Computed values

Cd3Mg2S4Se (Imm2), +1.5% biaxial strain in (001), no Poisson relaxation by GGA-PBEsol → lowest optical phonon frequency at Γ (imaginary shown as negative) 40.56 1/cm, mean electronic dielectric constant ε∞ 5.510, static refractive index n(0) averaged over directions 2.347
InAl3PAs3 (Pmm2), at 8 GPa by r2SCAN+D3(BJ)-ATM → lowest optical phonon frequency at Γ (imaginary shown as negative) 49.93 1/cm, mean electronic dielectric constant ε∞ 8.346, static refractive index n(0) averaged over directions 2.889
MgCd3Te4 (P3m1) by r2SCAN+D3(BJ)-ATM → lowest optical phonon frequency at Γ (imaginary shown as negative) 23.78 1/cm, mean electronic dielectric constant ε∞ 6.611, static refractive index n(0) averaged over directions 2.571
FeBaAsO6 (P312) by r2SCAN meta-GGA (remark: not the ground state) → lowest optical phonon frequency at Γ (imaginary shown as negative) 95.01 1/cm
Al3AuSc2 (Pmm2) by GGA-PBEsol → lowest optical phonon frequency at Γ (imaginary shown as negative) 89.47 1/cm
Ta2Ru3In (P4/mmm) by PET-MAD-S 1.6 (machine-learned potential) → lowest optical phonon frequency at Γ (imaginary shown as negative) 71.47 1/cm
Al5Nb (Cm) by GGA-PBEsol → lowest optical phonon frequency at Γ (imaginary shown as negative) 147.3 1/cm, λ 0.393, electron mean free path at 300 K 9.746 nm
YLiCl4 (C2/m), +2% strain along the [010] axis, no transverse cell relaxation by rVV10 → lowest optical phonon frequency at Γ (imaginary shown as negative) 66.26 1/cm
Na2SnGeBr6 (R3) by GGA-PBEsol → lowest optical phonon frequency at Γ (imaginary shown as negative) 38.15 1/cm, mean electronic dielectric constant ε∞ 5.206, static refractive index n(0) averaged over directions 2.282
SnS2 (R-3m) by HSE06+D3(BJ) → lowest optical phonon frequency at Γ (imaginary shown as negative) 27.92 1/cm
NiO (P4_2/mmc) by WC → lowest optical phonon frequency at Γ (imaginary shown as negative) 204.0 1/cm
Pt3Hf5 (P-4m2) by HSE06 hybrid DFT → lowest optical phonon frequency at Γ (imaginary shown as negative) 57.49 1/cm
NbCs2F4 (I4/mmm) by PET-MAD-S 1.6 (machine-learned potential) → lowest optical phonon frequency at Γ (imaginary shown as negative) 34.57 1/cm
Ga4InAsSb4 (R3m) by r2SCAN meta-GGA → lowest optical phonon frequency at Γ (imaginary shown as negative) 30.80 1/cm
Hg2Cd2MgTe5 (R3m), (0001) biaxial strain, ε = +1% by PET-OMat-S+D3(BJ) (machine-learned potential) → lowest optical phonon frequency at Γ (imaginary shown as negative) 15.19 1/cm
Na2GeN2 (C2/m) by PET-OMat-S+D3(BJ) (machine-learned potential) → lowest optical phonon frequency at Γ (imaginary shown as negative) 104.4 1/cm
In4AsPSb2 (Cm), shear strain of +1.2% between the [010] and [100] directions by PET-OMat-S (machine-learned potential) → lowest optical phonon frequency at Γ (imaginary shown as negative) 33.72 1/cm
SnZn2GeN4 (I-4) by r2SCAN meta-GGA → lowest optical phonon frequency at Γ (imaginary shown as negative) 155.3 1/cm
HgK2SiS3Se (Cm) by HSE06 hybrid DFT → lowest optical phonon frequency at Γ (imaginary shown as negative) 45.91 1/cm
H5NBr2 (Imm2), P = 2 GPa by DFT-LDA → lowest optical phonon frequency at Γ (imaginary shown as negative) 75.16 1/cm
SnLi2O3 (Cmmm) by SevenNet-0+D3(BJ) (machine-learned potential) → lowest optical phonon frequency at Γ (imaginary shown as negative) 211.2 1/cm
InPd (P6_3/mmc) by SevenNet-0 (machine-learned potential) → lowest optical phonon frequency at Γ (imaginary shown as negative) 100.7 1/cm
Ag4IClBr2 (I-4) by r2SCAN meta-GGA → lowest optical phonon frequency at Γ (imaginary shown as negative) 15.22 1/cm, mean electronic dielectric constant ε∞ 4.058, static refractive index n(0) averaged over directions 2.014
fluorite CeO2 by GGA-PBEsol → lowest optical phonon frequency at Γ (imaginary shown as negative) 279.8 1/cm, mean electronic dielectric constant ε∞ 7.821, static refractive index n(0) averaged over directions 2.797, birefringence Δn (ne − no) 0.000 [observed: electronic permittivity 5.31 (single crystal, transmissivity and reflectivity), refractive index 2.18 (at 550 nm)]
SbSe2S3F (P1), keeping the AsSe2S3F lattice by rVV10 → lowest optical phonon frequency at Γ (imaginary shown as negative) 37.45 1/cm
Al3Mg3Sb3SO2 (Cm), keeping the Cd3Al3Sb3SO2 lattice by r2SCAN meta-GGA → lowest optical phonon frequency at Γ (imaginary shown as negative) 30.14 1/cm
MgMnGe (P4/nmm) by r2SCAN meta-GGA (remark: doubtful) → lowest optical phonon frequency at Γ (imaginary shown as negative) 125.5 1/cm
MoNbS3Se (P3m1) by r2SCAN+D3(BJ) → lowest optical phonon frequency at Γ (imaginary shown as negative) 26.56 1/cm
Cu3Ti (Fm-3m) by GGA-PBEsol → lowest optical phonon frequency at Γ (imaginary shown as negative) 158.9 1/cm
InHI (Immm) by r2SCAN meta-GGA (remark: doubtful: it relaxed to a cell whose proportions differ from the given one's by over 8%) → lowest optical phonon frequency at Γ (imaginary shown as negative) 26.25 1/cm, mean electronic dielectric constant ε∞ 4.931, static refractive index n(0) averaged over directions 2.221
Ga4B2As3Sb3 (P3m1), (0001) biaxial strain, ε = +0.5% by N12 → lowest optical phonon frequency at Γ (imaginary shown as negative) 37.10 1/cm
LaIn2SbTe6 (Pm) by r2SCAN+rVV10 → lowest optical phonon frequency at Γ (imaginary shown as negative) 15.46 1/cm